Calculated properties

Crystal  Space group  Case  Method  Result  experimental value
Zr2TiPd3  Cmmm  -  DFT (r2SCAN)  ρ × λ (worst axis) 22.8 ×10⁻¹⁶ Ω m²; transport spin polarization -2 %  -
Ga7N2P2As3  Cm  -  RS-DDH  calculated energy gap 0.87 eV  -
LaAu2Sn  Fm-3m  -  DFT (r2SCAN)  La 5d partial density of states at the Fermi level per eV per La atom 0.43; La 4f partial density of states at the Fermi level per eV per La atom 0.12; Au 5d partial density of states at the Fermi level per eV per Au atom 0.060; Sn 5s partial density of states at the Fermi level per eV per Sn atom 0.056; Sn 5p partial density of states at the Fermi level per eV per Sn atom 0.48  -
Ni3Co  P63/mmc  -1.2% biaxial strain in the (0001) plane  hybrid DFT (HSE06)  DOS within ~0.2 eV of E_F 0.385 states/eV per atom; spin polarization P close to the Fermi level -51.20 %; maximum site-projected spin moment 2.303 Bohr magnetons  unstrained Ni3Co (alloy, Fm-3m): ordered moment 1.9 μB (for Co, neutron diffuse scattering)